{"formula": "coronene (C24H12)", "case": "at 6 GPa", "xc": "HSE06+D3", "calculated bandgap [eV]": 2.65, "experiment": "C24H12 (P21/c): optical gap 2.8 eV (film, 100 nm, electron energy-loss spectroscopy)"}